Computed values

| Compound | Space group | Case | observed | Theory | Remark | Result |
|---|---|---|---|---|---|---|
| rhombohedral cesium germanium tribromide | - | conduction electrons | - | HSE06+SOC | - | absolute Seebeck coefficient S(T = 900 K) at doping level N = 1e+18 cm⁻³ -592 μV/K; absolute Seebeck coefficient S(T = 900 K) at doping level N = 1e+19 cm⁻³ -399 μV/K; absolute Seebeck coefficient S(T = 900 K) at doping level N = 1e+20 cm⁻³ -232 μV/K; absolute Seebeck coefficient S(T = 900 K) at doping level N = 1e+21 cm⁻³ -108 μV/K |
| monoclinic La4IrPt | C2/c | - | - | r2SCAN meta-GGA | - | 5d orbital population per La atom (occupied states) 2.1; occupied La 5d band center relative to the Fermi level -1.92 eV; 4f orbital population per La atom (occupied states) 0.2; occupied La 4f band center relative to the Fermi level -2.28 eV; 5d orbital population per Ir atom (occupied states) 7.9; occupied Ir 5d band center relative to the Fermi level -2.84 eV |
| Zn3Al2S5Se | R3 | - | - | r2SCAN+rVV10 | - | theoretical minimum direct band gap 2.862 eV |
| fluorite CaF2 (111)/fcc Cu (111) junction | - | - | - | r2SCAN+rVV10 | an idealized interface; this method failed its lab check | frozen-ion inverse interfacial capacitance 1.8 m²/F; EOT adder in the frozen-ion approximation 0.6 angstrom |
| monoclinic K2Ba3Fe8Co2As10 | C2/m | double counting: fixed, bands: r2scan, kelvin: 600 | - | r2SCAN+DMFT at 600 K with a fixed double counting, paramagnetic | - | charge gap of the paramagnetic DMFT solution 0.0 eV; largest long-lived local moment along one axis in paramagnetic DMFT 0.96 μB; largest unscreened (instantaneous) local moment along one axis within DMFT 2.10 μB |
| orthorhombic Ba2FeInO5 | Imma | calculated at 300 K | - | r2SCAN+U | - | phononic part of the thermal conductivity 2.5 W/(m K); lattice thermal conductivity without isotope scattering 2.5 W/(m K); lattice thermal conductivity κL for 100 nm grains 2.0 W/(m K); lattice thermal diffusivity αL 1.1 mm²/s; isochoric volumetric heat capacity 2.20 MJ/(m³ K); heat-capacity-weighted mean anharmonic linewidth relative to frequency (%) 3.8 |
| δ′-dititanium nitride | I41/amd | - | volume = 12.58 Å³/atom (diffraction) | PET-OMAD-S (machine-learned potential) | - | atomic volume 12.3 Å³/atom |
| C12H11NO3 | Pc | - | - | r2SCAN+rVV10 | - | effective electron mass in the a direction 1.8 mₑ; electron effective mass along b 18 mₑ; effective mass of electrons along the ab-plane normal 25 mₑ |
| triclinic Au5Ga2Bi2 | P-1 | - | - | r2SCAN meta-GGA | - | Fermi-level density of states 0.36 per eV per atom |
| filled skutterudite LaRu4Sb12 | - | - | - | r2SCAN meta-GGA | - | EFG asymmetry parameter η at the Sb site 0.39; Sb quadrupolar coupling constant CQ (absolute value) 253 MHz; max. NQR freq. (Sb) 73.7 MHz |
| Ba2Nb2O7 | C2/m | - | - | r2SCAN meta-GGA | - | ΔHf -3.08 eV/atom |
| monoclinic RhSbTe4 | P2/m | Sb-121 Moessbauer spectrometry | - | r2SCAN+rVV10 | - | Sb IS vs. InSb -2.95 mm/s; Sb quadrupole coupling constant -3.06 mm/s; EFG tensor eigenvalue Vzz for Sb 6.98 ×10²¹ V/m²; EFG asymmetry parameter η at the Sb site 0.78 |